Calculated properties

crystal, symmetry, case, functional, remark, result, lab value
amorphous SnO2, -, Sn-site Si (SiSn), HSE06 hybrid DFT, this method failed its lab check; a learned potential made the glass, standard deviation over sites of the +1/0 transition level above the valence band edge 0.33 eV, -
Ta4PtSi, "P4/mcc, tetragonal", -, r2SCAN meta-GGA, -, reflectivity at 450 nm 55 %; reflectivity at 550 nm 54 %; reflectivity at 633 nm 54 %; reflectivity at 650 nm 55 %, -
Ta3Ge4Si2, "C222, orthorhombic", -, vdW-DF3-opt1, -, density of states N(E) averaged over approximately E_F ± 0.2 eV 0.351 states/eV per atom, -
MoReSn2S8, "P-6m2, hexagonal", -, rVV10, -, density of states N(E) averaged over approximately E_F ± 0.4 eV 0.274 states/eV per atom, -
Pt2Al3, P-3m1, +2.25% shear strain between [0001] and [1-100], MEAM (force field), -, total energy per atom referenced to zero strain 0.107 meV atom⁻¹; shear stress 0.109 GPa, -
monoclinic MnSb2S4, -, "(100) surface plane, top layer Sb, then 2 S, from the bulk band edges", r2SCAN+rVV10, -, surface ionization potential 4.29 eV, -
"amorphous Se-Te-Ge-Ga-As (28.8 at.% Te, 17 at.% Ge, 14 at.% Ga and 9 at.% As, balance Se)", -, -, r2SCAN+D3, a learned potential made the glass, per-atom formation energy -0.185 eV/atom, -
Y8RhAu2, "C2/m, monoclinic", -, r2SCAN meta-GGA, -, D(E_F) with spin-orbit interaction 0.64 per eV per atom, -
a-Si0.6Al0.4O1.54N0.17 gate dielectric on 4H-SiC, -, -, r2SCAN with hybrid band edges, a learned potential made the glass, valence-band offset (semiconductor minus the insulator) 2.618 eV, -
RbNa2CuS2, "I4/mmm, tetragonal", -, r2SCAN+rVV10, -, m* of holes parallel to the (001) plane 4.4 m₀; hole effective mass along the c axis 1.2 m₀, -
Hf2CoP2, "P6_3/mmc, hexagonal", -, r2SCAN meta-GGA, -, magnetization M 0.00 μ_B/atom, -
Ac2NOCl, P3m1, "Br substituting for Cl, 1 in 9", r2SCAN+rVV10+SOC, doubtful: it includes the strain energy of another functional's geometry, substitution energy 0.43 eV, -
NbMn4P2, "P4_2/mnm, tetragonal", -, r2SCAN meta-GGA, -, niobium 4d occupation number per atom 4.4; centroid of the occupied Nb 4d PDOS (E_F = 0) -2.89 eV; manganese 3d occupation number per atom 5.9; centroid of the occupied Mn 3d PDOS (E_F = 0) -2.51 eV; phosphorus 3p occupation number per atom 3.8; centroid of the occupied P 3p PDOS (E_F = 0) -5.50 eV, -
Ag2ICl2, "Immm, orthorhombic", -, r2SCAN+rVV10, -, calculated E_g 0.00 eV, -
HfO2, "P2_1/c, monoclinic", "interstitial B (B_{i}) diffusion, monoclinic, q = +3", HSE06 hybrid DFT, -, E_mig along [0 0 1] 0.70 eV, -
Ta3V3MoSe14, "R3, rhombohedral", -, r2SCAN+D4, -, ρ 6.89 g/cm³; formation energy with respect to competing phases 31 meV atom⁻¹, -
La2MgPt4Zn3, "P-4m2, tetragonal", -, r2SCAN meta-GGA, -, shortest Pt–Zn distance 2.53 Å; shortest Mg–Pt distance 2.65 Å; shortest La–Zn distance 3.21 Å, -
InGe2P, Pmn21, -, r2SCAN+rVV10, -, volume per atom 24.0 Å^3/atom, -
Li2Mg2PdAuGa2, "P-4m2, tetragonal", -, r2SCAN meta-GGA, -, mean Bader effective charge Q_B of Li 0.85 e; mean Bader effective charge Q_B of Mg 1.55 e; mean Bader effective charge Q_B of Pd -1.93 e; mean Bader effective charge Q_B of Au -2.11 e; mean Bader effective charge Q_B of Ga -0.38 e, -
amorphous Si2N2O, -, N-site Br (BrN), HSE06 hybrid DFT, this method failed its lab check in oxides; a learned potential made the glass; the carrier often lies away from the defect, standard deviation over sites of the +2/+1 transition level above the valence band edge 1.21 eV; standard deviation over sites of the +1/0 transition level above the valence band edge 0.65 eV; standard deviation over sites of the 0/-1 transition level above the valence band edge 0.40 eV, -
Sr2LaAu2, P4/mbm, -, r2SCAN meta-GGA, -, "optical dielectric constant (real part, 633 nm) -6.8; imaginary part of the dielectric constant at a wavelength of 633 nm 12", -
Ni5Cu6Zn, "Cmmm, orthorhombic", -, r2SCAN meta-GGA, -, Drude plasma energy ħΩ_p 4.65 eV; rms Fermi velocity ⟨v_F²⟩^(1/2) 5.19 ×10⁵ m/s; electrical resistivity times electron MFP 12.1 ×10⁻¹⁶ Ω m²; lowest plasma frequency ω_p 4.59 eV; ħω_p (max) 4.73 eV; figure of merit ρλ along the optimal transport axis 12.0 ×10⁻¹⁶ Ω m², -
ScNiC2, P4/nmm, -, r2SCAN meta-GGA, -, ρ(300 K) 32.0 uOhm cm, -
Ba2Co(BO3)2, "C2/m, monoclinic", at 300 K, r2SCAN+U, -, median heat-carrier MFP 9.2 nm; median v_g of heat-carrying phonons 2.4 km/s; κ-weighted median phonon relaxation time 3.6 ps, -
LiZrPtTl, "F-43m, cubic", -, r2SCAN meta-GGA, -, energy above the ground-state hull 78 meV atom⁻¹; cohesive energy of the solid 4.41 eV/atom; ρ 11.75 g/cm³; formation energy with SOC -0.666 eV/atom, -
AgAlSe2, "P-4m2, tetragonal", -, r2SCAN meta-GGA, -, volume per atom 24.5 Å^3/atom, AgAlSe2 (I-42d): volume = 23.83 Å³/atom (diffraction)
Ca2CuZn3Ge4, "P-4m2, tetragonal", -, r2SCAN meta-GGA, -, colour parameter L* 74; colour parameter a* 6; CIE 1976 b* coordinate -4; colour coordinate C* (CIELAB) 8, -
Rb3KPt3Si12P8, Pm-3n, -, r2SCAN meta-GGA, -, heat of formation -0.28 eV/atom, -
Ca3Sc2HfAs6, "C2/m, monoclinic", -, r2SCAN meta-GGA, -, partial DOS of Ca 3d states at E_F per eV and Ca atom 0.16; partial DOS of Sc 3d states at E_F per eV and Sc atom 0.16; partial DOS of Hf 5d states at E_F per eV and Hf atom 0.16; partial DOS of As 4s states at E_F per eV and As atom 0.004; partial DOS of As 4p states at E_F per eV and As atom 0.51, -
Sr2NiP2, C2/m, -, r2SCAN meta-GGA, -, electric field gradient V_zz at Ni -3.98 ×10²¹ V/m²; (V_xx − V_yy)/V_zz at the Ni site 0.08; absolute value of eQV_zz/h at the nickel nucleus 15.6 MHz; highest pure quadrupole resonance frequency of nickel 7.79 MHz, -
Mn3Fe3Si2P, "P-62m, hexagonal", -, r2SCAN meta-GGA, -, ρ 6.58 g/cm³; formation energy with respect to competing phases -16 meV atom⁻¹; cohesive energy of the solid 4.48 eV/atom; N(E_F) 0.42 per eV per atom, -
Ga4AlP3As2, "R3m, rhombohedral", -, GGA-PBEsol, -, transverse sound velocity v_t of the polycrystalline aggregate 3.323 km/s; Θ_D (elastic) 397.1 K, -